Simulation summary

crystal  symmetry  case  observed  method  atomic volume [Å³ per atom]
calcium lanthanum tantalum oxide (Ca2LaTaO6)  R-3  -  -  B3LYP  15
C8H8N4O2  P21/c  at 1 GPa  C8H8N4O2 (P21/c) at ambient pressure: volume 8.95 Å³/atom (100 K, diffraction)  r2SCAN+D3(BJ)-ATM  8
half-Heusler HfPtGe  F-43m  (111) in-plane biaxial strain of +1.6%  -  PET-OMAD-S (machine-learned potential)  19
calcium magnesium vanadium oxide (CaMg12V5O18)  Cm  -  -  r2SCAN+U  10
Ba2ZnAl intermetallic  Imm2  (100) in-plane biaxial strain of -2.25%  -  N12  30
vanadium tantalum sulfide (VTaS4)  Pnc2  -  -  MACE-MPA-0 (machine-learned potential)  19
Pd6InBi intermetallic  P4/mmm  -  -  r2SCAN  17
potassium lead lanthanum bromide (KPbLaBr6)  P-31c  -  -  r2SCAN+rVV10  38
chromium osmium oxide (Cr2OsO6)  P4_2/mnm  -  -  r2SCAN+U  10
Y2ScAg3 intermetallic  P4/mmm  -  -  PBEsol  22
Sr3Ag4Sn4  Immm  -  -  r2SCAN  26
Y4FeTe  Pnma  -  -  r2SCAN  27